compound; space group; case; theory; result; experiment
OsS2; P42/mnm; -; SevenNet-l3i5 (machine-learned potential); atomic volume 17.4 A^3/atom; OsS2 (Pa-3): volume 14.79 Å³/atom (diffraction)
GaAlN₂; P3m1, No. 156; -; PET-MAD-S 1.6 (machine-learned potential); "lattice thermal conductivity at 300 K, averaged over x, y and z 160.8 W/mK; lattice contribution to the thermal conductivity normal to the c axis at 300 K 182.7 W/mK; κph ∥ c at 300 K 117.1 W/mK; orientation-averaged phonon thermal conductivity at 300 K for isotopically pure material 172.6 W/mK"; -
LiAgSO₄; I-4, No. 82; -; HSE06; computed minimum direct band gap 5.54 eV; -
Ga₂S₃; R-3c, No. 167; on the lattice of In2S3; PBEsol; "average distance from each atom to its closest neighbor 2.607 angstrom; avg. NN distance at the Ga site (6 neighbors) 2.613 angstrom"; -